Calculated properties

| Formula | Symmetry | experiment | Method | Remark | Result |
|---|---|---|---|---|---|
| RuInO4 | P21/c, monoclinic | - | r2SCAN+rVV10 | - | site magnetic moment (max.) 1.42 Bohr magnetons; μ0M 0.00 T; FM stabilisation energy against the most favourable competing order -133 meV per magnetic atom |
| Y7Cu16CoO32 | C2 | - | r2SCANh | the magnetic order is undecided | site magnetic moment (max.) 3.00 Bohr magnetons; μ0M 0.08 T; FM stabilisation energy against the most favourable competing order -16 meV per magnetic atom |
| Li5NiMn2O8 | C2/m | - | r2SCAN+U | the magnetic order is undecided | site magnetic moment (max.) 2.61 Bohr magnetons; μ0M 0.62 T; FM stabilisation energy against the most favourable competing order 0.0 meV per magnetic atom |
| Li3SrMnN3 | R-3 | - | r²SCAN | - | site magnetic moment (max.) 1.70 Bohr magnetons; μ0M 0.00 T; FM stabilisation energy against the most favourable competing order -90 meV per magnetic atom |
| Al2Mn4B4O12Te | I-42m, tetragonal | - | r2SCAN+U | - | site magnetic moment (max.) 4.10 Bohr magnetons; μ0M 0.00 T; FM stabilisation energy against the most favourable competing order -15 meV per magnetic atom |
| CoBe | Pm-3m | - | r²SCAN | - | site magnetic moment (max.) 0.51 Bohr magnetons; μ0M 0.31 T; unsigned degree of spin polarisation at EF 64 %; FM stabilisation energy against the most favourable competing order 13 meV per magnetic atom |
| Rh2Ru3FeTi2B2 | P2/m, monoclinic | Rh2Ru3FeTi2B2 (P4/mbm): saturation moment per atom 0.17 μB (5 K, at 7 T) | r²SCAN | - | site magnetic moment (max.) 3.32 Bohr magnetons; μ0M 0.03 T; unsigned degree of spin polarisation at EF 6 %; FM stabilisation energy against the most favourable competing order -26 meV per magnetic atom |
| PdFe3Sb4 | P63/mmc, hexagonal | - | PBEsol | the magnetic order is undecided | site magnetic moment (max.) 1.48 Bohr magnetons; μ0M 0.00 T; unsigned degree of spin polarisation at EF 0.00 %; FM stabilisation energy against the most favourable competing order -29 meV per magnetic atom |
| V2GaO4 | I41/amd, tetragonal | - | r2SCAN+U | - | site magnetic moment (max.) 1.83 Bohr magnetons; μ0M 0.00 T; unsigned degree of spin polarisation at EF 0.00 % |
| WNiO4 | Pc, monoclinic | WNiO4 (P2/c): ordered moment 2.25 μB (single crystal, for Ni, single-crystal neutron diffraction) | r2SCAN+U+rVV10 | - | site magnetic moment (max.) 1.70 Bohr magnetons; μ0M 0.00 T; FM stabilisation energy against the most favourable competing order -2.3 meV per magnetic atom |
| Cr2MoB4 | Immm, orthorhombic | - | r²SCAN | - | site magnetic moment (max.) 1.70 Bohr magnetons; μ0M 0.00 T; unsigned degree of spin polarisation at EF 0.00 %; FM stabilisation energy against the most favourable competing order -72 meV per magnetic atom |
| SnMnZn2O6 | C2, monoclinic | - | r2SCAN+U+rVV10 | the magnetic order is undecided | site magnetic moment (max.) 2.64 Bohr magnetons; μ0M 0.08 T; FM stabilisation energy against the most favourable competing order -1 meV per magnetic atom |
| Fe5CuO8 | P2/c, monoclinic | Cu0.5Fe2.5O4 (alloy, Fd-3m): saturation moment per atom 0.7143 μB (10 K, saturation magnetization) | HSE06 | - | site magnetic moment (max.) 3.99 Bohr magnetons; μ0M 0.00 T; FM stabilisation energy against the most favourable competing order -184 meV per magnetic atom |
| CrTi2O6 | C2/m | - | r2SCAN+U | - | site magnetic moment (max.) 1.85 Bohr magnetons; μ0M 0.28 T; FM stabilisation energy against the most favourable competing order 2 meV per magnetic atom |
| NiCoScF7 | P21/c | - | r2SCAN+U | - | site magnetic moment (max.) 2.61 Bohr magnetons; μ0M 0.00 T; FM stabilisation energy against the most favourable competing order -13 meV per magnetic atom |
| Pr2Co2Al | C2/c | - | r²SCAN | 4f moments left out | site magnetic moment (max.) 1.25 Bohr magnetons; μ0M 0.00 T; unsigned degree of spin polarisation at EF 0.00 %; FM stabilisation energy against the most favourable competing order -24 meV per magnetic atom |
| Sn3Co | I41/acd, tetragonal | - | r²SCAN | - | site magnetic moment (max.) 0.99 Bohr magnetons; μ0M 0.00 T; unsigned degree of spin polarisation at EF 0.00 %; FM stabilisation energy against the most favourable competing order -30 meV per magnetic atom |
| Pd4TiSc3 | P4/mmm, tetragonal | - | r²SCAN | - | site magnetic moment (max.) 0.55 Bohr magnetons; μ0M 0.00 T; unsigned degree of spin polarisation at EF 0.00 %; FM stabilisation energy against the most favourable competing order -7 meV per magnetic atom |
| TiGdNaO4 | Pbcm, orthorhombic | - | r2SCAN+U | - | site magnetic moment (max.) 6.83 Bohr magnetons; μ0M 0.00 T; FM stabilisation energy against the most favourable competing order -3 meV per magnetic atom |
| Mn3Co2Ge5 | P3m1 | - | r²SCAN | the magnetic order is undecided | site magnetic moment (max.) 4.03 Bohr magnetons; μ0M 0.78 T; unsigned degree of spin polarisation at EF 34 %; FM stabilisation energy against the most favourable competing order -21 meV per magnetic atom |
| Mo7S13 | Pmma | - | r2SCAN+D4 | - | site magnetic moment (max.) 0.43 Bohr magnetons; μ0M 0.00 T; unsigned degree of spin polarisation at EF 0.00 %; FM stabilisation energy against the most favourable competing order -25 meV per magnetic atom |
| W2USe6 | Cm, monoclinic | - | HSE06+D3 | the magnetic order is undecided | site magnetic moment (max.) 1.10 Bohr magnetons; μ0M 0.00 T |
| LaO3 | Cmcm, orthorhombic | - | r²SCAN | the magnetic order is undecided | site magnetic moment (max.) 0.33 Bohr magnetons; μ0M 0.00 T; FM stabilisation energy against the most favourable competing order -1 meV per magnetic atom |
| Mn6AlGe | P4/mmm | - | r²SCAN | - | site magnetic moment (max.) 3.79 Bohr magnetons; μ0M 0.58 T; unsigned degree of spin polarisation at EF 46 % |